[hybrid DFT (HSE06)] Rb2Pu2HfS6 [C2/m]: calculated minimum direct band gap = 2.50 eV
[DFT (r2SCAN)] LiAlSi3C4 [#186]: calculated minimum direct band gap = 2.66 eV
[DFT (r2SCAN)] ZnSc2GeO6 [#146]: calculated minimum direct band gap = 4.18 eV
[hybrid DFT (HSE06)] C15H10ClNO [P-1]: calculated minimum direct band gap = 4.01 eV, calculated E_g^SOC = 4.01 eV
[hybrid DFT (HSE06)] tetraphosphorus octoxide [#15]: calculated minimum direct band gap = 5.65 eV, calculated E_g^SOC = 5.63 eV
[hybrid DFT (HSE06)] K2PmSmTe4 [P2/m] (remark: 4f levels left out): calculated minimum direct band gap = 1.86 eV, calculated E_g^SOC = 1.57 eV, calculated lowest direct bandgap including spin-orbit interaction = 1.57 eV
[hybrid DFT (HSE06)] Tl3Y2ScS6 [C2/m]: calculated minimum direct band gap = 2.41 eV, calculated E_g^SOC = 1.66 eV, calculated lowest direct bandgap including spin-orbit interaction = 2.17 eV
[r2SCAN+rVV10] PbGdCuSe3 [#63]: calculated minimum direct band gap = 1.56 eV, calculated E_g^SOC = 1.14 eV
[r2SCAN+D4] Bi2MoO6 [P21/c]: calculated minimum direct band gap = 2.82 eV
[vdW-DF-cx] rhenium trichloride [#166]: calculated minimum direct band gap = 1.00 eV
[hybrid DFT (HSE06)] Cs2PoBr2Cl4 [#139]: calculated minimum direct band gap = 3.90 eV, calculated E_g^SOC = 2.53 eV, calculated lowest direct bandgap including spin-orbit interaction = 2.96 eV
[hybrid DFT (HSE06)] MnPaU3N8 [#107]: calculated minimum direct band gap = 0.39 eV
[hybrid DFT (HSE06)] PmSmTb2N4 [#10] (remark: 4f levels left out): calculated minimum direct band gap = 0.69 eV
[HSE06+D3] zinc-blende GeSi: calculated minimum direct band gap = 2.86 eV, calculated E_g^SOC = 0.99 eV, mass density = 4.03 g/cc, energy above the lowest-energy combination of other phases = 16 meV per atom; vs measured: Si0.5Ge0.5 (alloy, amorphous): optical gap = 1.45 eV (film, hydrogenated a-Si,Ge:H, about 50 at.% Ge, glow discharge, Tauc plot)
[hybrid DFT (HSE06)] C2O2Cl2 [#61]: calculated minimum direct band gap = 4.21 eV, calculated E_g^SOC = 4.20 eV
[hybrid DFT (HSE06)] AsP [#62]: calculated minimum direct band gap = 0.61 eV; vs measured: P0.5As0.5 (alloy, Cmce): band gap = 0.26 eV (absorption edge from polarised infrared reflection)
[G0W0@PBE] rock-salt strontium sulfide [#225], on the r2SCAN+rVV10 structure: calculated minimum direct band gap = 4.65 eV; vs measured: smallest direct gap = 4.83 eV (NaCl type, single crystal, 2 K, direct gap at X point)
[hybrid DFT (HSE06)] NaScBr3 [P-1]: calculated minimum direct band gap = 1.18 eV
[HSEsol] orthorhombic holmium cobaltite (remark: 4f levels left out): calculated minimum direct band gap = 3.16 eV
[hybrid DFT (HSE06)] BaZn3Sn4O12 [Im-3]: calculated minimum direct band gap = 2.99 eV, calculated E_g^SOC = 2.96 eV, calculated lowest direct bandgap including spin-orbit interaction = 2.99 eV
[hybrid DFT (HSE06)] CsFeBP2O8(OH) [P21/c]: calculated minimum direct band gap = 4.17 eV
[hybrid DFT (HSE06)] Gd2TiMoO8 [#82]: calculated minimum direct band gap = 3.91 eV
[hybrid DFT (HSE06)] SrSn2N2 [#166]: calculated minimum direct band gap = 1.73 eV, calculated E_g^SOC = 1.65 eV
[hybrid DFT (HSE06)] Li4Zr3S8 [#166]: calculated minimum direct band gap = 1.55 eV, calculated E_g^SOC = 1.40 eV